DFT results

compound & symmetry & case & experimental value & method & remark & E_form [eV/atom] \\
\hline
triclinic Cs2Co3FeTe4 & No. 1 & - & - & DFT (r2SCAN) & - & -0.42 \\
Sr2TiPtO6 & P4/mcc & - & - & DFT-PBEsol & - & -2.43 \\
orthorhombic La2Ru4Si3GeN2 & No. 38 & - & - & DFT (LDA) & doubtful: it includes the strain energy of another functional's geometry & -0.87 \\
Al7P2As3Sb2 & R3m & - & - & PET-OMAD-S+D3(BJ) (machine-learned potential) & - & -0.27 \\
triclinic Be4Al7BO16 & No. 1 & - & - & DFT (r2SCAN) & - & -3.14 \\
tetragonal CaTiN2 & No. 122 & - & - & hybrid DFT (HSE06) & doubtful: it includes the strain energy of another functional's geometry & -1.46 \\
Hf4InGe & Cmmm & - & - & DFT-PBEsol & - & -0.28 \\
tetragonal Sr2Pd3AgBi4 & No. 115 & - & - & r2SCAN+rVV10 & - & -0.57 \\
Zr3RhPd2Al3 & P-62m & - & - & DFT-PBEsol & - & -0.80 \\
triclinic K2Au2SnS4 & No. 2 & - & - & HSE06+D3 & - & -0.76 \\
Cu2GeS3 & Imm2 & - & Cu2GeS3 (Cc): formation enthalpy = -213.7 kJ/mol (298 K, EMF with Cu4RbCl3I2 solid electrolyte) & hybrid DFT (HSE06) & doubtful: it includes the strain energy of another functional's geometry & -0.43 \\
tetragonal Ni3Pt5Si4 & No. 121 & I-42m order with 58% unlike pairs & - & hybrid DFT (HSE06) & doubtful: it includes the strain energy of another functional's geometry & -0.68 \\